First-principles data

DFT-PBEsol run on CoNi6Zr (#123) finished: average volume per atom = 11.6 Å³ per atom
BEEF-vdW run on Ca4O3 (#215) finished: average volume per atom = 22.0 Å³ per atom
DFT (r2SCAN) run on La6CuSn2 (P-62m) finished: average volume per atom = 31.7 Å³ per atom
r2SCAN+U run on V1.25Al0.75O3 (C2/c), random alloy finished: average volume per atom = 9.6 Å³ per atom
PET-MAD-S 1.6 (machine-learned potential) run on Co4Ru5 (#139), [110] axis strained uniaxially by +2% finished: average volume per atom = 12.1 Å³ per atom
DFT (r2SCAN) run on ordered CdSe0.25Te0.75 (#38) finished: average volume per atom = 33.6 Å³ per atom
DFT (r2SCAN) run on Ba3LaRuIrO9 (P63mc) finished: average volume per atom = 15.4 Å³ per atom
DFT (r2SCAN) run on AlAsBSb (#25), -1% (001) biaxial strain finished: average volume per atom = 20.6 Å³ per atom
DFT (r2SCAN) run on In8Cr(PF6)7F6 (P1) finished: average volume per atom = 14.9 Å³ per atom
r2SCAN+rVV10 run on Br9Cs3Cu2Sn (#164) finished: average volume per atom = 30.1 Å³ per atom
DFT (r2SCAN) run on F5K3NpO2 (#88) finished: average volume per atom = 16.9 Å³ per atom; vs experiment: volume 17.12 Å³/atom (diffraction)
SCAN+rVV10 run on BaN6 (#11) finished: average volume per atom = 15.8 Å³ per atom